First-principles data

formula	space group	system	functional	remark	result	measured
Al3GaLi4O8	R-3m	-	HSE06 hybrid DFT	-	theoretical E_gap 7.5 eV	-
PbFCl-type BaHBr(001) covered by δ-Ni2Si(100)	-	-	r²SCAN+rVV10 with HSE06 band edges	this method failed a lab check: a barrier's change between two metals on one substrate	Φ_Bn 1.93 eV; Φ_Bp 2.15 eV	-
HgMg2N2	C2/m	-	SevenNet-l3i5 (machine-learned potential)	-	lowest optical phonon frequency at Γ (imaginary shown as negative) 44.62 1/cm	-
La0.9B0.1O1.5/4H-SiC insulator-semiconductor interface	-	-	r²SCAN with hybrid band edges	a learned potential made the glass	valence band offset (barrier for holes) 1.993 eV	-
GaHg2CsTe4	I222	(001) surface plane, 14.1 Å film	HSE06 hybrid DFT	-	theoretical E_gap 2.2 eV	-
PbGe4O9	C2	-	r2SCAN meta-GGA	-	occupation n_6s per Pb atom 1.9; occupied Pb 6s band center relative to the valence band maximum -4.81 eV; occupation n_6p per Pb atom 0.8; occupied Pb 6p band center relative to the valence band maximum -2.89 eV; occupation n_4s per Ge atom 0.6; occupied Ge 4s band center relative to the valence band maximum -7.55 eV	-
PbSb2O6-type CaSb2O6	P-31m	interstitial Sb (Sb_i)	r²SCAN with HSE06 band edges	further charges may be stable	ZPL of the conduction-band-to-defect transition (initial charge state +2) 2.49 eV; structural relaxation energy after a defect of charge +2 captures an electron 0.67 eV; mean phonon energy ħω for electron capture at q = +2 74 meV; lower limit of the Huang-Rhys parameter for electron capture at q = +2 9.0; classical nonradiative multiphonon (NMP) barrier for electron capture in charge state +2 1.26 eV; peak emission energy E_em for electron capture at charge +2 (if radiative) 1.83 eV	-
Ga2Se2S	I4_1md	at 300 K	r²SCAN+rVV10	-	lattice thermal conductivity κ_L 2.7 W/(m K); k_L (no isotope scattering) 2.7 W/(m K); κ_ph with boundary scattering for 100 nm grains 1.7 W/(m K); thermal diffusivity of the lattice 1.9 mm²/s; C_V 1.42 MJ/(m³ K); heat-capacity-weighted anharmonic phonon linewidth as a percentage of frequency 2.1	-
MnNi6In	P4/mmm	-	r2SCAN meta-GGA	-	C11 245 GPa; C12 142 GPa; C13 146 GPa; C33 236 GPa; C44 119 GPa; C66 122 GPa	-
Ga5Zn6	C2/m	-	r2SCAN meta-GGA	-	ρλ along the worst axis 13.2 ×10⁻¹⁶ Ω m²	-
CdMgSi2P4	Pc	-	r²SCAN+rVV10	-	theoretical E_gap 2.0 eV	-
Pt3Mg2O8	C2/m	-	r2SCAN meta-GGA	-	band-gap shift per unit pressure 12.5 meV/GPa; theoretical change in band gap per unit volumetric strain -1.59 eV; theoretical dE_g^dir/d ln V -1.14 eV; B 127 GPa	-
Mo2O3	R-3c	-	r2SCAN meta-GGA	-	shear modulus G 169 GPa; tensile modulus 426 GPa	-
Fe2SrOSe2	Pmmn	S incorporated on the Se sublattice (S_Se), 1 in 8	PBEsol+DMFT	not the ground state	largest paramagnetic-state d-shell local moment at long times 3.794 μ_B; largest instantaneous d-shell moment m_inst 3.826 μ_B	-
C in place of Si at the interface of SiO2 on Si(111), abrupt model	-	1.95×10¹⁴ per cm²	HSE06 hybrid DFT	an idealized interface; this method failed its lab check	impurity energy at the interface relative to the Si interior -0.88 eV; dopant-induced potential step at the SiO2/Si interface (positive when SiO2 bands rise relative to Si) -0.20 eV	-
Ga3PSb2	P3m1	-	DFT-LDA	-	formation energy -0.1 eV per atom	-
SrCuSeF	P4/nmm	-	HSE06 hybrid DFT	-	theoretical E_gap 2.5 eV	SrCuSeF (P4/nmm): band gap = 2.8 eV (film, UV-vis-NIR optical transmission)
monoclinic HfO2	P2_1/c	Cu incorporated on the Hf sublattice (Cu_Hf)	HSE06 hybrid DFT	-	transition level ε(2+/+) measured from the VBM 0.50 eV; transition level ε(2+/+) measured down from the CBM 5.21 eV; transition level ε(+/-) measured from the VBM 0.95 eV; transition level ε(+/-) measured down from the CBM 4.76 eV	-
GaS	R-3m	at 300 K	r²SCAN+rVV10	-	lattice thermal conductivity along the a axis 34 W/(m K); lattice thermal conductivity along the b axis 34 W/(m K); κ_L along c 2.8 W/(m K)	GaS (P63/mmc): thermal conductivity = 10 W/(m K) (single crystal, in the basal plane, 295 K, steady-state heat flow)
VMoP2	Imm2	-	optB88-vdW	-	cell volume per atom 14 A^3/atom	-
Ba2ZnAlF9	Pnma	-	r2SCAN meta-GGA	-	r2SCAN band gap without spin-orbit coupling 6.69 eV	-
MnRbBr3	P6_3cm	-	r²SCAN+U+rVV10	-	energy above the convex hull 0.0 meV atom⁻¹; density 4.11 g/cc	MnRbBr3 (CsNiCl3 type, P63/mmc): density = 4 g/cm³ (X-ray diffraction)
Cu2MgP2O8	P1	-	HSE06 hybrid DFT	-	highest Γ-point phonon frequency without LO–TO splitting (HSE06) 1144 1/cm; integrated molar absorption coefficient of the strongest IR line at the HSE06 level 1416 km/mol per formula unit; total IR intensity per unit volume (HSE06) 58.87 km/mol per Å³; strongest IR line intensity normalized to the sum of all IR intensities, calculated with HSE06 17 %; HSE06 frequency of the most intense IR mode 1011 1/cm	-
SnAuF6	P-1	-	HSE06 hybrid DFT	-	maximum absolute site-projected moment within Au spheres 0.64 μ_B	-